Simulation summary

In2O(PO4) [P-1] by DFT (r2SCAN) -> phosphorus electric field gradient (Vzz) 1.03 ×10²¹ V/m², η of the EFG at P 0.63
SrAg2SnS4 [No. 23] by DFT (r2SCAN) -> mean vibrational wavenumber of the Ag sublattice 76 cm⁻¹, mean vibrational wavenumber of the Sr sublattice 79 cm⁻¹, mean vibrational wavenumber of the Sn sublattice 146 cm⁻¹, mean vibrational wavenumber of the S sublattice 220 cm⁻¹
Cd3Se2S [No. 36] by r²SCAN+rVV10 -> ΔEf -0.7 eV/atom
Mg3RhAg2 [No. 123] by DFT (r2SCAN) -> rhodium electric field gradient (Vzz) 3.65 ×10²¹ V/m², η of the EFG at Rh 0.00, silver electric field gradient (Vzz) -1.47 ×10²¹ V/m², η of the EFG at Ag 0.00
Fe3IrAl4 [No. 47] by DFT (r2SCAN) -> elastic modulus c11 290 GPa, elastic modulus c12 113 GPa, elastic modulus c13 109 GPa, elastic modulus c22 274 GPa, elastic modulus c23 -4.0 GPa, elastic modulus c33 269 GPa
CO2-III [Cmce] by r²SCAN+D3(BJ) (remark: doubtful: two programs disagree under rVV10) -> atomic volume 14 Å3/atom; vs observed: CO2 (Pa-3): volume 14.82 Å³/atom (150 K, diffraction)
AuSnSb [No. 216] by DFT (r2SCAN) -> bulk modulus K 74 GPa
Rb2PaCl7 [No. 15] by r²SCAN+rVV10 -> convex hull distance ΔE_hull 13 meV per atom, atomization energy per atom 4.04 eV/atom, density 3.78 g/cc, formation enthalpy with spin-orbit coupling -2.277 eV/atom
SnSiTe3 [No. 162], 2D sheet, 2 layers by DFT (r2SCAN) -> work function φ 4.9 eV
LaCr(PO4)2 [P-3], at 300 K by r²SCAN+U -> lattice contribution to the thermal conductivity along a within one grain of size 100 nm 2.5 W m⁻¹ K⁻¹, lattice thermal conductivity κL of an individual 100 nm crystallite along the b axis 2.5 W m⁻¹ K⁻¹, intragranular κ_lat along the c axis (grain size 100 nm) 2.0 W m⁻¹ K⁻¹
RbTbSe2(10-11) [R-3m] covered by AlInP2(112) [P-4m2] [zincblende (110)] by r²SCAN+rVV10 -> ideal work of separation (W_sep) 0.49 J m-2, shortest interatomic distance across the interface 2.42 Å, interfacial dipole 1.76 eV
In3Al3P2As4 [P3m1], Si substituting for P (next to 4 Al), 1 in 6 by BEEF-vdW (remark: doubtful) -> total magnetization of the cell 0.284 μB, highest spin magnetic moment among all atomic sites 0.022 μB
TiV2Te6 [No. 12] by r²SCAN+rVV10 -> elastic shear modulus 18.2 GPa, Young's modulus (Y) 46.5 GPa, Poisson ratio (ν) 0.28, density 6.43 g/cc, modulus of hydrostatic compression 33.2 GPa, AU 0.86
TlSbO3 [No. 163] by r²SCAN+rVV10 -> electron occupation of the 6s subshell per thallium atom 1.7, centre of gravity of the occupied Tl 6s states with respect to the top of the valence band -3.19 eV, electron occupation of the 6p subshell per thallium atom 0.7, centre of gravity of the occupied Tl 6p states with respect to the top of the valence band -3.11 eV, electron occupation of the 5s subshell per antimony atom 0.7, centre of gravity of the occupied Sb 5s states with respect to the top of the valence band -8.79 eV
HfPtIn [No. 189] by DFT (r2SCAN) -> minimum Pt–In interatomic distance 2.69 Å, minimum Hf–Pt interatomic distance 2.91 Å
NaLiTlF5 [No. 15] by DFT (r2SCAN) -> ⟨V_Bader⟩(Na) 9.5 Å³, ⟨V_Bader⟩(Li) 3.0 Å³, ⟨V_Bader⟩(Tl) 15.1 Å³, ⟨V_Bader⟩(F) 17.5 Å³
ScWCr4 [No. 216] by DFT (r2SCAN) -> DOS at EF 0.54 per eV per atom
Cr3VTe8 [No. 2] by r²SCAN+rVV10 -> density 6.38 g/cc
Ca2Ag3USe6 [No. 12] by r²SCAN+rVV10 -> valence-band separation Ev1 − Ev2 within the VBM spin channel 0.00 eV
LaPd3Au2 [No. 191], on the lattice of SrPd3Au2 by SCAN -> density of states within about 0.2 eV of the Fermi energy 0.377 states/eV per atom
CoMo3 [No. 71] by hybrid DFT (HSE06) -> softest optical mode frequency at q = 0 (negative if unstable) 156.4 cm⁻¹
CdS(100) [F-43m] grown on AlInAs2(001) [P-4m2] [zincblende (100)], coincidence cell 4 by hybrid DFT (HSE06) (remark: not checked against measurements) -> valence band offset ΔEv (positive if lower in AlInAs2) -1.06 eV, conduction band offset ΔEc (positive if lower in AlInAs2) -0.37 eV
YMg3Ni [No. 11] by DFT (r2SCAN) -> width of the hyperbolic frequency range 0.00 eV, absorptive part ε2 of the interband dielectric function averaged from 800 to 2500 nm 50
FrHgF5 [No. 74] by DFT (r2SCAN) -> magnetization 0.008 T, spin polarisation at the Fermi level -16 %